crystal & space group & measured & method & bulk elastic modulus [GPa] \\
\hline
Zr3TiO & Pm-3m & - & r²SCAN & 138 \\
Pb3CdTe4 & C2/m & - & PBEsol & 47 \\
Ta2Ir5Pd & P4/mmm & - & r²SCAN & 328 \\
ScZrFe2GeSi & Pmma & - & r²SCAN & 126 \\
ZrMnAu6 & C2/m & - & r²SCAN & 148 \\
Cs2NaVF6 & C2/m & - & r²SCAN+U & 39 \\
wurtzite boron monophosphide & P63mc & BP (zinc blende, F-43m): bulk modulus 173 GPa (elastic measurements) & r²SCAN & 170 \\
famatinite-type InGa3N4 & - & - & r²SCAN & 180 \\
Y3RuGe2 & Pnma & - & r²SCAN & 80 \\
CsCO2N6 & P21/c & - & r²SCAN & 13 \\
BaCrNiAs2 & I-4m2 & - & r²SCAN & 65 \\
Zr5Zn & P4/mmm & - & r²SCAN & 93 \\